Calculated properties

VBaN₂ in #129
functional: PBEsol+DMFT
electronic specific heat coefficient: 13.464 mJ/(mol K²)

SnTi in #194
functional: PBEsol+DMFT
electronic specific heat coefficient: 3.376 mJ/(mol K²)

PdSn2 in Fm-3m
functional: GGA-PBEsol
average linear thermal expansion coefficient at 300 K: 13.38 10⁻⁶/K
macroscopic Grüneisen parameter at 300 K: 2.020
heat capacity C_p at 300 K: 75.51 J/(mol K)
absolute entropy at 298.15 K: 126.99 J/(mol K)

Al₂Ti₆C in #225
functional: r²SCAN
phonon entropy at 50 K: 11.7 J/(mol K)
phonon entropy at 100 K: 58.5 J/(mol K)
phonon entropy at 200 K: 156.6 J/(mol K)
phonon entropy at 298 K: 230.4 J/(mol K)
phonon entropy at 600 K: 376.2 J/(mol K)
phonon entropy at 1000 K: 488.7 J/(mol K)

Pt₄Mg₃B₃ in #220
functional: r²SCAN
E_hull: 48 meV per atom
E_coh per atom: 5.21 eV atom⁻¹
density of states at the Fermi level: 0.12 per eV per atom
bare Sommerfeld coefficient: 2.8 mJ/(mol K²)
volumetric mass density: 11.42 g/cm³
formation enthalpy with spin-orbit coupling: -0.547 eV atom⁻¹

IrSrSb₂ in #63
functional: r2SCAN+rVV10
E_hull: 56 meV per atom
E_coh per atom: 4.48 eV atom⁻¹
density of states at the Fermi level: 0.40 per eV per atom
bare Sommerfeld coefficient: 3.80 mJ/(mol K²)
volumetric mass density: 8.45 g/cm³
formation enthalpy with spin-orbit coupling: -0.692 eV atom⁻¹

Ga₄InIr₅ in #123
functional: r²SCAN
E_hull: 7 meV per atom
E_coh per atom: 5.33 eV atom⁻¹
density of states at the Fermi level: 0.28 per eV per atom
bare Sommerfeld coefficient: 6.6 mJ/(mol K²)
volumetric mass density: 15.57 g/cm³
formation enthalpy with spin-orbit coupling: -0.367 eV atom⁻¹

NbAlPtO₆ in #60
functional: PET-MAD, harmonic, at constant volume, on a structure that the potential relaxed and DFT didn't
constant-volume heat capacity C_V at 298 K (MLIP, harmonic approximation): 158.4 J/(mol K)

B11 AgTi
functional: PBEsol+DMFT
electronic specific heat coefficient: 1.834 mJ/(mol K²)

Ag₂PtCa₅ in #55
functional: r²SCAN
E_hull: 37 meV per atom
E_coh per atom: 3.18 eV atom⁻¹
density of states at the Fermi level: 0.53 per eV per atom
bare Sommerfeld coefficient: 10.00 mJ/(mol K²)
volumetric mass density: 4.42 g/cm³
formation enthalpy with spin-orbit coupling: -0.432 eV atom⁻¹

Mo₄N₃ in #139
functional: PBEsol+DMFT
electronic specific heat coefficient: 19.782 mJ/(mol K²)

ZnRhCa₄ in #15
functional: r²SCAN
E_hull: 24 meV per atom
E_coh per atom: 2.81 eV atom⁻¹
density of states at the Fermi level: 0.58 per eV per atom
bare Sommerfeld coefficient: 8.16 mJ/(mol K²)
volumetric mass density: 3.12 g/cm³

Al₃Pt₅ in #65
functional: r²SCAN
E_hull: 6 meV per atom
E_coh per atom: 5.85 eV atom⁻¹
density of states at the Fermi level: 0.29 per eV per atom
bare Sommerfeld coefficient: 5.52 mJ/(mol K²)
volumetric mass density: 15.07 g/cm³
formation enthalpy with spin-orbit coupling: -0.919 eV atom⁻¹
experiment: Al3Pt5 (Pbam): formation enthalpy = -704 kJ/mol (quoted from the de Boer and Pretorius compilations); Al3Pt5 (Pbam): density = 15.342 g/cm³ (X-ray)

CrN₂ in #187
functional: r²SCAN
phonon entropy at 50 K: 0.3 J/(mol K)
phonon entropy at 100 K: 1.8 J/(mol K)
phonon entropy at 200 K: 11.1 J/(mol K)
phonon entropy at 298 K: 24.0 J/(mol K)
phonon entropy at 600 K: 60.3 J/(mol K)
phonon entropy at 1000 K: 94.2 J/(mol K)

Pt2Mo-type Ni₂V
functional: PBEsol+DMFT
electronic specific heat coefficient: 8.586 mJ/(mol K²)

SiO₂ in #230
functional: r2SCAN, harmonic
ratio of upper to lower edge energy of the lowest-energy phonon gap with the r2SCAN meta-GGA (taken as 1 if gapless): 1.06
zero-point energy (r2SCAN): 104.9 meV per atom
DFT (r2SCAN) vibrational entropy at T = 298 K: 44.1 J/(mol K)
experiment: SiO2 (phase not stated): standard entropy = 41.8 J/(mol K) (298 K)

AuRhY₂ in #123
functional: r²SCAN
E_hull: 55 meV per atom
E_coh per atom: 5.14 eV atom⁻¹
density of states at the Fermi level: 0.56 per eV per atom
bare Sommerfeld coefficient: 5.28 mJ/(mol K²)
volumetric mass density: 9.22 g/cm³
formation enthalpy with spin-orbit coupling: -0.874 eV atom⁻¹

PbCoZrLi in #129
functional: PBEsol+DMFT
electronic specific heat coefficient: 8.540 mJ/(mol K²)

Co₆Ti₂B in #225
functional: PBEsol+DMFT
electronic specific heat coefficient: 30.753 mJ/(mol K²)

GaCu₂Ba₅ in #140
functional: r²SCAN
E_hull: 58 meV per atom
E_coh per atom: 2.69 eV atom⁻¹
density of states at the Fermi level: 0.81 per eV per atom
bare Sommerfeld coefficient: 15.28 mJ/(mol K²)
volumetric mass density: 4.79 g/cm³

MgCl₂O₈ in #14
functional: r²SCAN
phonon entropy at 50 K: 21 J/(mol K)
phonon entropy at 100 K: 64 J/(mol K)
phonon entropy at 200 K: 139 J/(mol K)
phonon entropy at 298 K: 200 J/(mol K)
phonon entropy at 600 K: 343 J/(mol K)
phonon entropy at 1000 K: 469 J/(mol K)

AuNi₂Lu₃ in #123
functional: PBEsol+DMFT
electronic specific heat coefficient: 10.374 mJ/(mol K²)

SnTc₂Ti₃ in #123
functional: PBEsol+DMFT at 600 K with a fixed double counting
relative DMFT spectral weight of the magnetic ions at the poorer gap edge (taken as 0 for no gap or a gap set by a wide band): 0.00 %
electronic heat capacity coefficient by DMFT: 5.04 mJ/(mol K²)

TiZr₃Hf₄ in #25
functional: r²SCAN
E_hull: 50 meV per atom
E_coh per atom: 5.87 eV atom⁻¹
density of states at the Fermi level: 0.99 per eV per atom
bare Sommerfeld coefficient: 18.56 mJ/(mol K²)
volumetric mass density: 9.81 g/cm³
formation enthalpy with spin-orbit coupling: 0.027 eV atom⁻¹